Simulation summary

Co5Ga3 (P4/mmm) | r2SCAN | density 8.94 g/cm³ | energy above competing phases 47 meV/atom | cohesive energy 4.11 eV/atom | states at Fermi level 0.51 per eV per atom
CuNbO3 (C2/m), compare: unasked | PBE | volume in PBE 14.49 Å³ per atom | formation energy in PBE -1.963 eV per atom; vs expt.: volume 13.54 Å³/atom (diffraction)
Ba3Mg4Ge4 (I4/mmm) | r2SCAN | density 4.49 g/cm³ | energy above competing phases 5 meV/atom | cohesive energy 3.19 eV/atom | states at Fermi level 0.08 per eV per atom
half-Heusler LiCdSb | HSE06 (remark: without LO-TO splitting) | top optical phonon 191 cm-1
Ce3Ni2B2N3 (I4/mmm) | r2SCAN | energy of formation -1.23 eV/atom
NaLi5Sn2 (I-42d) | r2SCAN, from the optical spectrum | plasma energy of the free electrons 3.85 eV
A15 Nb3Sb | PET-OMAD-S (machine-learned potential) | volume 18.0 Å³/atom; vs expt.: volume 18.24 Å³/atom (diffraction)
TiAs (P63/mmc), fixed TiS cell | r2SCAN | density of states within about 0.2 eV of the Fermi level 0.974 states/eV per atom | mean Fermi velocity 3.202 10⁵ m/s
Fe4CrO8 (R3m) | r2SCAN+U | net moment 0.62 μB/atom
YPS4 (P-1) | r2SCAN+rVV10 | volume 23.6 Å³/atom; vs expt.: YPS4 (I41/acd): volume 22.47 Å³/atom (diffraction)
TaSnSe2S2 (Pm), sheet, 2 layers | PBE+D3(BJ) | cleavage energy 0.42 J/m2
LiBiF6 (R-3) | PBE | density 4.48 g/cm³ | energy above competing phases -97 meV/atom | cohesive energy 3.56 eV/atom
1T-SnSSe, two-dimensional (2D) nanosheet, 4-layer slab | PBE+D3(BJ) | cleavage energy 0.37 J/m2
LiY2NbO6 (P21/c) | r2SCAN | density 5.25 g/cm³ | energy above competing phases 35 meV/atom | cohesive energy 6.67 eV/atom
B2 NiAl (Pm-3m) | LDA | volume 11.4 Å³/atom; vs expt.: volume 11.96 Å³/atom (diffraction)
CsIr2As2 (I4/mmm) | r2SCAN+rVV10 | density 9.41 g/cm³ | energy above competing phases -106 meV/atom | cohesive energy 4.97 eV/atom | states at Fermi level 0.25 per eV per atom